Simulation summary

Compound	Symmetry	Case	Functional	Result	experiment
Zn2STe	P3m1	at 1 GPa	PET-OMat-S+D3(BJ) (machine-learned potential)	volume per atom 23.3 Å3/atom	-
Cu3Mn2O3F3	P1	-	r2SCAN	volume per atom 12.0 Å3/atom	-
pyrochroite Mn(OH)₂	P-3m1, no. 164	-	r2SCAN	volume per atom 8.9 Å3/atom	volume = 8.20 Å³/atom (300 K, diffraction)
K₂BaAu₃Sb₃	P6₃/mcm, no. 193	-	r²SCAN+rVV10	volume per atom 30.9 Å3/atom	-
AlAs	-	[111] axis strained by -3%, remaining dimensions unchanged	HSE06@PBE	calculated E_gap 1.84 eV	unstrained AlAs (F-43m): band gap = 2.16 eV (approximate)
SrAl₂S₄	Cccm, no. 66	-	r2SCAN	ΔEf -1.69 eV/atom	-
Li₂FeO₂	Immm, no. 71	-	r2SCAN	volume per atom 10.2 Å3/atom	-
Li₃B₂	I4₁/amd, no. 141	-	r2SCAN	density ρ 1.09 g/cc; E_coh 3.38 eV/atom; electronic density of states at the Fermi level N(EF) 0.326 per eV per atom	-
TiGaCl6	-	neutral Ti vacancy in a sheet, 32-atom cell	PBE	thickness t measured between outermost atomic centres 3.378 Å; average outward breathing displacement of the defect's nearest neighbours 0.245 Å; maximum atomic displacement in the host lattice 0.984 Å	-
WSb2O6	P21/c	-	r²SCAN+D4	volume per atom 13.8 Å3/atom	WSb2O6 (P-1): volume = 14.04 Å³/atom (295 K, diffraction)
TiTaW2	P4/mmm	-	PBEsol	DOS near EF (about ±0.2 eV) 1.177 states/eV per atom; mean Fermi velocity ⟨vF⟩ 5.112 10⁵ m/s; Voigt–Reuss–Hill shear modulus 65.73 GPa; Young's modulus (Voigt–Reuss–Hill average) 180.4 GPa; C11 328.7 GPa; C12 184.4 GPa	-
Mn₂BeB₂	Immm, no. 71	-	r2SCAN	site magnetic moment (max.) 2.01 μB; saturation magnetization 1.11 T; modulus of the electron spin polarization P(EF) 20 %; lowest energy among non-FM spin configurations, referenced to FM 104 meV per magnetic atom	-
NaZn₂ScS₄	Pmn2₁, no. 31	-	HSE06	calculated minimum vertical gap between the valence and conduction bands 3.82 eV	-
NaAg₃TiS₄	P-43m, no. 215	-	r²SCANh	ΔEf -0.87 eV/atom	-
ordered In₀.₅Ga₀.₅N	R-3m, no. 166	uniaxial strain ∥ [0001]: +1%	SevenNet-l3i5 (machine-learned potential)	volume per atom 11.5 Å3/atom	-
AgTaF6	Fm-3m	-	PBE	ΔEf -2.75 eV/atom	-
PtO2	-	sheet	PBE+D3(BJ)	ionization potential 7.00 eV	-
BiSI	F-43m, no. 216	-	r2SCAN	density ρ 5.34 g/cc; formation energy ΔEcp relative to the most competing phases 7 meV per atom; E_coh 2.64 eV/atom	BiSI (paraelectric phase I, Pnma): density = 6.6 g/cm³
RuWCN	P-6m2, no. 187	-	PBEsol	lattice parameter along the a axis 2.874 Å; lattice constant c 11.20 Å; density ρ 12.89 g/cc; mean NN distance 2.141 Å; distance from tungsten to the closest atom in its first coordination shell 2.114 Å; maximum first-shell W–neighbour separation r_max 2.179 Å	-
CsZnBr₃	R3m, no. 160	-	HSE06	calculated E_gap 4.17 eV	-
Y2Se3	Cmmm	-	r²SCAN+rVV10	ΔEf -1.99 eV/atom	-
SrLaO2I	Cmcm	temperature: 300	self-consistent phonons (a learned potential corrected by r²SCAN, on DFT's structure as the potential relaxed it when warm)	minimum static SCPH frequency in the supercell at 300 K with a machine-learned potential corrected to r2SCAN 13 cm-1; static-limit frequency of the lowest-lying mode that doubles the unit cell, from SCPH at 300 K with a machine-learned potential corrected to the r2SCAN level 21 cm-1; static frequency of the lowest-lying zone-centre optic mode at 300 K by SCPH with an interatomic potential corrected to the r2SCAN level 40 cm-1; static frequency of the softest zone-centre optic mode, when that mode is polar, from SCPH at 300 K using an r²SCAN-corrected interatomic potential 40 cm-1; σ^A (300 K, SCPH, r²SCAN-corrected ML potential) 0.22; mean atomic volume at 300 K by SCPH with an r²SCAN-corrected machine-learned force field 25.13 Å3/atom	-
θ-CuAl₂	-	-	r2SCAN	width of the energy window where the principal components of Re ε differ in sign 0.00 eV; C* (CIE L*C*h) 4; lightness L* 88; colour coordinate a* -2; b* value -3; plasma energy (minimum over polarisation directions) 8.53 eV	-
antifluorite Li₂Se	-	pressure: 2 GPa	vdW-DF-cx	hole effective mass mh* harmonically averaged over directions 0.576 m_0	-
ZrPtS4	C2/m	-	PET-OMAD-S+D3(BJ) (machine-learned potential)	lowest zone-center optical phonon frequency (negative if imaginary) -98.29 cm-1	-
rutile-type CoF₂	-	-	HSE06	calculated smallest direct gap 5.042 eV; largest local magnetic moment (spin contribution) 2.768 μB	ordered moment = 2.57 μB (for Co, at a low temperature)
LaRh₃B₂	P6/mmm, no. 191	-	r²SCAN+rVV10	volume per atom 13.5 Å3/atom	volume = 13.63 Å³/atom (diffraction)
Li₂CaTe₂	P-3m1, no. 164	-	r2SCAN	ΔEf -1.49 eV/atom	-
Ca2CrRuO6	P21/m	-	r2SCAN	site magnetic moment (max.) 2.13 μB; saturation magnetization 0.00 T; lowest energy among non-FM spin configurations, referenced to FM -148 meV per magnetic atom	-
Ru₅Pt	R32, no. 155	-	r2SCAN	lowest zone-center optical phonon frequency (negative if imaginary) 132.8 cm-1	-
TiN	-	-	r2SCAN	electron-phonon coupling parameter 0.759; electron mean free path λ (300 K) 3.714 nm	-
KTaO₂(TeO₃)	P2₁/m, no. 11	-	r2SCAN	shear modulus of elasticity 37.7 GPa; Young's modulus E 96 GPa	-